Simulation summary

monoclinic Ga₃Co₇ (#12); r2SCAN; formation enthalpy: -0.1 eV atom⁻¹
tetragonal Rh₄Cr (#87); revTPSS (remark: doubtful: it includes the strain energy of another functional's geometry); formation enthalpy: -0.1 eV atom⁻¹
orthorhombic Zn₄SnSe₅ (#44); HSE06; formation enthalpy: -0.7 eV atom⁻¹
tetragonal Nb₂Hf₂N₃ (#139); optB86b-vdW (remark: doubtful: it includes the strain energy of another functional's geometry); formation enthalpy: -1.5 eV atom⁻¹
monoclinic ZnAgKS₂ (#13); AM05; formation enthalpy: -0.7 eV atom⁻¹
monoclinic MoP₂O₆ (#11); r2SCAN; formation enthalpy: -2.1 eV atom⁻¹
Ba2Mn3Sb2O2 (I4/mmm); PBEsol; formation enthalpy: -1.1 eV atom⁻¹
antifluorite Na₂Se (#225); MS2; formation enthalpy: -1.1 eV atom⁻¹ [experimental value: formation enthalpy = -342 kJ/mol (298 K, thermochemical tables)]
trigonal AlGa₂In₃Sb₆ (#156); r2SCAN; formation enthalpy: -0.2 eV atom⁻¹
Zr2MoGe2 (P4/mbm); PET-OMAD-S (machine-learned potential); formation enthalpy: -0.8 eV atom⁻¹
trigonal TiHf₂Te₆ (#162); r2SCAN-L (remark: doubtful: it includes the strain energy of another functional's geometry); formation enthalpy: -0.9 eV atom⁻¹
Ba2NiPtO6 (P3m1); mBEEF; formation enthalpy: -1.9 eV atom⁻¹
orthorhombic Sn₃Cu₂Mn₂ (#62); r2SCAN; formation enthalpy: 0.0 eV atom⁻¹
rhombohedral Cd₄MgSeTe₄ (#160); r2SCAN; formation enthalpy: -0.7 eV atom⁻¹
tetragonal Sn₂ZnCuAs₄ (#82); r2SCAN+rVV10; formation enthalpy: -0.1 eV atom⁻¹
monoclinic CdAg₂GeSeS₃ (#8); PBEsol; formation enthalpy: -0.3 eV atom⁻¹
tetragonal Pd₂LaAs₂ (#139); MS2; formation enthalpy: -1.0 eV atom⁻¹
monoclinic In₂Li₂Se₃Te (#5); PBEsol; formation enthalpy: -0.8 eV atom⁻¹
cubic PtSrRa₂O₆ (#225); PBEsol; formation enthalpy: -1.9 eV atom⁻¹
rhombohedral U₂K₃Se₆ (#167); r2SCAN+rVV10; formation enthalpy: -1.5 eV atom⁻¹
orthorhombic Ga₃In₃Ba₄Si₂ (#44); PET-OMat-S (machine-learned potential); formation enthalpy: -0.4 eV atom⁻¹
tetragonal ScNdSb (#139); r2SCAN+rVV10; formation enthalpy: -1.0 eV atom⁻¹
Ga2SiS (I-42d); HSE06; formation enthalpy: -0.3 eV atom⁻¹
monoclinic Ga₄Al₂InP₄Sb₃ (#8); vdW-DF-C09 (remark: doubtful: it includes the strain energy of another functional's geometry); formation enthalpy: -0.2 eV atom⁻¹
tetragonal ordered Hf₀.₅Ti₀.₅N (#141); SOGGA; formation enthalpy: -1.9 eV atom⁻¹
Sc4In2CN (P-3m1); mBEEF; formation enthalpy: -1.0 eV atom⁻¹
Zr4ON3 (Cmmm); r2SCAN; formation enthalpy: -2.1 eV atom⁻¹
triclinic Pb₂GeO₄ (#1); r2SCAN+rVV10; formation enthalpy: -1.3 eV atom⁻¹
γ-SeO2 (Pmc21); r2SCAN+rVV10; formation enthalpy: -0.7 eV atom⁻¹ [experimental value: SeO2 (P42/mbc): formation enthalpy = -56.33 kcal/mol (298 K)]
monoclinic Mo₂Si₂O₇ (#12); r2SCANh; formation enthalpy: -2.4 eV atom⁻¹
orthorhombic VTiSb (#59); r2SCAN; formation enthalpy: -0.4 eV atom⁻¹
tetragonal AgMgScY (#99); r2SCAN; formation enthalpy: -0.2 eV atom⁻¹